Task: estimate the DFT-PBEsol result for Sc2AlN3 (I4/mmm) ([001] axis strained uniaxially by +1.5%).
Answer: shear modulus (Hill average) 163.8 GPa, Young's modulus (Hill average) 390.0 GPa, elastic constant C11 459.2 GPa, elastic constant C12 70.25 GPa and elastic constant C13 122.0 GPa

Task: estimate the DFT-PBEsol result for ordered Sc0.25In0.75N (Pm-3m).
Answer: shear modulus (Hill average) 108.7 GPa, Young's modulus (Hill average) 272.7 GPa, highest zone-centre vibration of the computed cell 489.8 cm⁻¹, energy of mixing from ScN and InN in the Fm-3m structure 57.95 meV/atom, Poisson's ratio (Hill average) 0.255 and longitudinal speed of sound in a polycrystal 6.621 km/s

Task: estimate the PET-OMAD-S (machine-learned potential) result for xenotime-type lutetium orthophosphate (under an applied pressure of 3 GPa).
Answer: shear modulus (Hill average) 48.37 GPa, Young's modulus (Hill average) 126.5 GPa, elastic constant C11 180.8 GPa, elastic constant C12 35.05 GPa, elastic constant C13 72.86 GPa and elastic constant C33 313.0 GPa
Experiment gives LuPO4 (I41/amd) at ambient pressure a shear modulus of 73.3 GPa (Hill average of elastic constants measured by Brillouin scattering), a Young's modulus of 192.1 GPa (Hill average of elastic constants measured by Brillouin scattering), a C11 of 320 GPa (Brillouin scattering), a C12 of 36 GPa (Brillouin scattering), a C13 of 115 GPa (Brillouin scattering) and a C33 of 382 GPa (Brillouin scattering).

Task: estimate the DFT-PBEsol result for potassium iodide (KI) (Fm-3m).
Answer: shear modulus (Hill average) 6.09 GPa, Young's modulus (Hill average) 15.66 GPa, elastic constant C11 29.61 GPa, elastic constant C12 3.46 GPa, elastic constant C44 3.44 GPa and Poisson's ratio (Hill average) 0.286
As measured, it has a shear modulus of 5.91 GPa (rock salt, single crystal, 300 K, Hill average of single-crystal constants, ultrasonic pulse), a Young's modulus of 15 GPa (polycrystal, 298 K), a C11 of 26.7 GPa (single crystal, 293 K, ultrasonic), a C12 of 4.5 GPa (NaCl type, single crystal, 298 K), a C44 of 3.64 GPa (cubic, single crystal, 300 K) and a Poisson's ratio of 0.3.

Task: estimate the PET-OMAD-S (machine-learned potential) result for antifluorite Mg2Sn (Fm-3m).
Answer: shear modulus (Hill average) 21.90 GPa, Young's modulus (Hill average) 56.61 GPa, elastic constant C11 69.25 GPa, elastic constant C12 33.57 GPa, elastic constant C44 25.12 GPa and highest zone-centre vibration of the computed cell 259.4 cm⁻¹
Experiment gives Mg2Sn (Fm-3m) a shear modulus of 34.2 GPa (single crystal, isotropic average of measured single-crystal elastic constants), a C11 of 82.4 GPa (sound velocities), a C12 of 20.8 GPa and a C44 of 36.6 GPa.

Q: What does DFT-PBEsol give for ordered BeTe0.25S0.75 (P-43m)?
A: The shear modulus (Hill average) is 56.94 GPa, the Young's modulus (Hill average) is 139.2 GPa, the highest zone-centre vibration of the computed cell is 661.0 cm⁻¹, the energy of mixing from BeTe and BeS in the F-43m structure is 84.34 meV/atom, the Poisson's ratio (Hill average) is 0.223 and the longitudinal speed of sound in a polycrystal is 6.887 km/s.

Q: What does PET-OMAD-S (machine-learned potential) give for Sc2Ge (P6_3/mmc)?
A: The shear modulus (Hill average) is 43.40 GPa, the Young's modulus (Hill average) is 110.2 GPa, the elastic constant C11 is 135.7 GPa, the elastic constant C12 is 78.31 GPa, the elastic constant C13 is 31.52 GPa and the elastic constant C33 is 164.1 GPa.

Task: estimate the PET-OMAD-S (machine-learned potential) result for halite (table salt) (under an applied pressure of 4 GPa).
Answer: shear modulus (Hill average) 20.47 GPa, Young's modulus (Hill average) 53.04 GPa, elastic constant C11 96.10 GPa, elastic constant C12 16.81 GPa, elastic constant C44 12.71 GPa and Poisson's ratio (Hill average) 0.296
Measurements on NaCl (B1 rocksalt, Fm-3m) at ambient pressure find a C12 of 13 GPa (300 K, earlier experiment). Measurements on NaCl (Fm-3m) at ambient pressure find a shear modulus of 14.7 GPa (polycrystal, 98% dense), a Young's modulus of 40.1 GPa, a C11 of 48.7 GPa (single crystal, 300 K) and a C44 of 12.7 GPa (295 K). Measurements on NaCl (rock salt, Fm-3m) at ambient pressure find a Poisson's ratio of 0.25.